Computed values

r2SCAN run on SrMg₂Cu₄ (space group I4/mcm, #140) finished: ΔHf = -0.05 eV/atom
PET-OMAD-S (machine-learned potential) run on TaZrInAl (space group P4mm, #99) finished: ΔHf = -0.21 eV/atom
LDA run on Ta5Ir4Pd (space group P4/mmm) (remark: doubtful: it includes the strain energy of another functional's geometry) finished: ΔHf = -0.55 eV/atom
MACE-MPA-0 (a learned potential that was trained on PBE), at its own relaxed structure and not DFT's run on C15 ZrCo₂ finished: ΔHf = -0.31 eV/atom [measured: formation enthalpy = -107 kJ/mol (298 K, direct synthesis calorimetry)]